First-principles data

Formula, Space group, System, Method, Remark, Result, measured
(110)-oriented AlInP2 surface, "I-42d, tetragonal", 4.0 Å thick film, GW (G₀W₀@r2SCAN), -, calculated min. direct gap 3.857 eV, "In0.5Al0.5P (zincblende random alloy, F-43m): smallest direct gap 2.6 eV (film, low-temperature optical absorption)"
TlIO3, "R3m, rhombohedral", -, mBJ, -, calculated min. direct gap 3.727 eV, -
Ca3Sr3As4P2, P-62m, on the lattice of Ba3Sr3As4P2, HSE, -, calculated min. direct gap 1.193 eV, -
NaRb2AsBr2Cl4, "I4/mmm, tetragonal", -, DD-r2SCANH, -, calculated min. direct gap 5.089 eV, -
LaNaSSe, "R3m, rhombohedral", -, WC, -, calculated min. direct gap 2.689 eV, -
Y3InS6, Cmc21, -, EV93, -, calculated min. direct gap 2.572 eV, -
SrWS4, I41/a, on the lattice of CaWS4, vdW-DF2, -, calculated min. direct gap 1.073 eV, -
Ca2OTe, "P4/nmm, tetragonal", -, HSE, -, calculated min. direct gap 2.798 eV, -
RhRb3H6, "Fm-3m, cubic", -, r²SCAN, -, calculated min. direct gap 3.416 eV, -
C16H16N2O4, "P-1, triclinic", -, HISS, -, calculated min. direct gap 5.247 eV, -
CuAg3Se2, "R32, rhombohedral", -, HSE, -, calculated min. direct gap 0.759 eV, -
GaAlMg3Se6, "R3m, rhombohedral", -, HSE06+D3(BJ), -, calculated min. direct gap 0.637 eV, -
ScAgGeO4, "I-4, tetragonal", -, MS1, -, calculated min. direct gap 2.449 eV, -
CdY2SiO6, R-3, on the lattice of CdLa2SiO6, GGA-PBEsol, -, calculated min. direct gap 3.548 eV, -
Al4As3Sb, "P3m1, trigonal", -, GGA-PBEsol, -, calculated min. direct gap 0.568 eV, -
ZnMg2N2, "I4/mmm, tetragonal", pressurized to 4 GPa, rev-vdW-DF2, -, calculated min. direct gap 0.434 eV, -
Zn2STe, "I-42d, tetragonal", -, r²SCAN, -, calculated min. direct gap 2.013 eV, -
ZnPb5MgTe7, "R3m, rhombohedral", -, HSEsol, -, calculated min. direct gap 1.393 eV, -
Al2Ga2BAs5, "R3m, rhombohedral", uniaxially strained by -2.4% along [0001], r²SCAN, -, calculated min. direct gap 0.375 eV, -
(100)-oriented GeSi2 surface, "I41/amd, tetragonal", "7.8 Å slab, dangling bonds saturated with H", HSE, -, calculated min. direct gap 1.813 eV, -
WMo3S8, "Imm2, orthorhombic", -, r2SCAN+D3(BJ)-ATM, -, calculated min. direct gap 1.651 eV, -
CdMg2TeO6, "R3, rhombohedral", -, HSE, -, calculated min. direct gap 3.906 eV, -
SiO2, "Cc, monoclinic", [010]–[001] shear strain: +1.5%, HSE, -, calculated min. direct gap 7.418 eV; E_strained − E_unstrained 0.323 meV per atom; shear component of the stress tensor 0.400 GPa, "unstrained SiO2 (P42/mnm): optical gap 8.75 eV (single crystal, 290 K, optical absorption threshold)"
Y2BaO4, "Fd-3m, cubic", +1.5% isotropic strain within the (110) plane, vdW-DF-cx, -, calculated min. direct gap 3.723 eV, -
YLuN2, P-3m1, -1.2% biaxial strain in the (0001) plane, SCAN0, -, calculated min. direct gap 2.460 eV, -
Zr2SrBaO6, "R3m, rhombohedral", pressurized to 15 GPa, HSE, doubtful: the cell's symmetry or starting geometry may have kept it from a lower structure, calculated min. direct gap 5.001 eV, -
MgZn3Se4, P3m1, -, evGW0@r2SCAN, -, calculated min. direct gap 3.034 eV, -
MgGeN2, "I-42d, tetragonal", -, r²SCAN, -, calculated min. direct gap 3.163 eV, "MgGeN2 (Pna21): band gap 4.28 eV (film, optical transmittance)"
Sr2Ba2Se3Te, "Pmmm, orthorhombic", +2% isotropic strain within the (001) plane, LDA, -, calculated min. direct gap 1.738 eV, -
HfSiO4, "P-421m, tetragonal", -, DD-PBE0, -, calculated min. direct gap 5.546 eV, -
La2CdPtO6, R-3, +2.4% uniaxial strain along [1-100], B3LYP, -, calculated min. direct gap 3.740 eV, -
LaHBrI, "R3m, rhombohedral", -, rVV10, -, calculated min. direct gap 3.090 eV, -